First-principles data

At the r2SCAN+rVV10 level, a film of Cu(111) on Ca-ended CaSnO3(010) (orthorhombic perovskite structure) (remark: this method failed a lab check: a work of adhesion's change between two substrates) shows a work of separation of 0.900 J/m^2, a W_adh (upper limit 2 × metal surface energy) of 0.897 J/m^2 and a Young's contact angle of 121 degrees.
According to DFT-PBEsol, LaCo2As2 in I4/mmm has a magnetic moment per atom of 0.33 μ_B/atom. Experiment gives it a net moment of 0.176 μB/atom (with 1.98 Co atoms per formula unit, at 10 K, from the magnetisation in a field, on a polycrystal).
According to DFT-r2SCAN, AuLa4 in I4/mmm, #139 has a La 5d partial density of states at the Fermi level per eV per La atom of 0.91, a La 4f partial density of states at the Fermi level per eV per La atom of 0.11 and an Au 5d partial density of states at the Fermi level per eV per Au atom of 0.11.
According to DFT-r2SCAN, WVTi2 in F-43m, #216 has a real part ε1 of the complex permittivity for 633 nm light of -0.98 and an imaginary part of the dielectric function at 633 nm of 19.
According to r2SCAN+rVV10, Bi2AuBa4As2 in C2/m, #12 has a real part ε1 of the complex permittivity for 633 nm light of 12 and an imaginary part of the dielectric function at 633 nm of 11.
At the DFT-r2SCAN level, a neutral manganese vacancy in Fe4MnB2P in I4/mcm, #140 (Mn-rich growth conditions) shows an energy of formation of 1.37 eV.
According to DFT-r2SCAN, Mg6CaSr5 in Immm, #71 has an unscreened Drude plasma energy of 4.16 eV, a lowest principal unscreened plasma frequency of 3.93 eV, a position of the lowest plasmon resonance of 9.31 eV, a negative of the ratio of the real to the imaginary part of the permittivity at 633 nm of 0.39, a solar absorptivity of the opaque material of 34 % and a visible light transmittance of a 10 nm film of 38 %.
At the DFT-HSE06 level, K3Rh2IrO6 in C2/m shows a calculated bandgap energy of 2.93 eV.
At the vdW-DF3-opt1 level, antifluorite dimagnesium carbide (biaxially strained by +1.5% in the (001) plane) shows a calculated bandgap energy of 0.71 eV.
At the DFT-HSE06 level, NaO3 in P21 (-1% uniaxial strain along [001]) (remark: doubtful: it relaxed to a cell whose proportions differ from the given one's by over 8%) shows an atomic volume of 13.5 A^3/atom. When unstrained NaO3 (Imm2) is measured, the volume is 13.33 Å³/atom (diffraction).
At the DFT-r2SCAN level, the (0001) surface of Ti4Ta2PbC4Sb3 in P-3m1 (remark: on (0001), O next to Sb, H to Pb) shows a r2SCAN E_act for surface dissociation of H2O (gas-phase initial state) of 2.67 eV, a r2SCAN E_act for H2O_ads dissociation of 2.79 eV, a r2SCAN TS energy for H2O dissociation relative to the gas-phase molecule and clean surface of 2.67 eV and an energy of dissociatively adsorbed H2O with adjacent fragments, using the r²SCAN functional of 2.42 eV.
According to DFT-r2SCAN, HP2-silicon disulfide has a Fröhlich polaron constant α of conduction electrons of 1.17, an electron-polaron binding energy Eb of 66 meV and a mean LO phonon frequency ωLO of 57 meV.
According to DFT-r2SCAN, the (0001) facet of Ni3Sn-type Pt3U has a work function Φ of 4.28 eV.
According to SOGGA, Mo2TaTiO6 in R3, #146 has a near-Fermi-level density of states (DOS, window half-width ≈ 0.2 eV) of 0.716 states/eV per atom.
According to optB88-vdW, perovskite OsNaO3 has a G_iso of 90.7 GPa, a tensile modulus (isotropic) of 228 GPa, a Poisson's ratio (polycrystalline average) of 0.260, an elastic tensor component C11 of 280 GPa, an elastic tensor component C12 of 72.4 GPa and an elastic tensor component C13 of 144 GPa.
According to DFT-PBEsol, Ca4Pt2FeNiN2 in I4/mmm (+1.6% biaxial strain in the (001) plane) has a lowest Γ-point phonon frequency excluding acoustic modes (imaginary reported as negative) of 25.95 1/cm.
According to r2SCAN+DMFT at 600 K with a fixed double counting, paramagnetic, AlCr2LiSi2 in P4mm, #99 (double counting: fixed, bands: r2scan, kelvin: 600) has an Eg (DMFT, paramagnetic) of 0.0 eV, a largest screened local moment along one axis from paramagnetic DMFT of 0.89 μB and a max. local √⟨m_z²⟩ (DMFT) of 2.12 μB.
At the DFT-r2SCAN level, AgV2O6 in P-1 (at 300 K) shows a κph of 5.6 W m⁻¹ K⁻¹, an isotopically pure κph of 5.6 W m⁻¹ K⁻¹, a lattice thermal conductivity of a polycrystal with 100 nm grains of 4.4 W m⁻¹ K⁻¹, a phonon thermal diffusivity of 2.1 mm²/s, a volumetric heat capacity at constant volume of 2.67 MJ/(m³ K) and an anharmonic phonon linewidth as a percentage of phonon frequency (weighted by heat capacity) of 2.3.
According to DFT-r2SCAN, Ag6SbAsS6 in R3, #146 has an energy above the convex hull of 7 meV per atom, an atomization energy per atom of 3.07 eV per atom, a calculated density of 5.51 g/cm^3 and a formation energy with SOC of -0.184 eV per atom.
According to DFT-HSE06, BeMgGeO4 in I-4, #82 has a calculated Eg^dir of 5.95 eV and a calculated Eg (with SOC) of 5.83 eV.
At the r2SCAN+rVV10 level, ScO2H2Cl in P21/m, #11 shows an in-plane electron effective mass of 2.9 m_0, a m*_DOS (electrons) of 2.7 m_0, a NC (300 K) of 1.1e+20 per cm³, a gap to the next-higher conduction band of 0.31 eV, an effective hole mass of 1.8 m_0 and an effective mass of holes within the layers of 1.5 m_0.
According to DFT (LDA), a 2D sheet of tantalum diselenide in Cmce, #64 (1 layer thick) has a work function Φ of 5.65 eV. As measured, TaSe2 (P63/mmc) has a work function of 5.5 eV (film, 4 layers, in-situ ultraviolet photoemission).
At the DFT-r2SCAN level, MnNi3 in Pmmm shows a Mn 3d partial density of states at the Fermi level per eV per Mn atom of 0.24 and a Ni 3d partial density of states at the Fermi level per eV per Ni atom of 0.71.
According to DFT-HSE06, Sn2Ca3O7 in Cmcm, #63 has a calculated Eg^dir of 4.23 eV, a calculated Eg (with SOC) of 4.24 eV and a calculated direct gap Eg,dir with spin-orbit coupling included of 4.24 eV.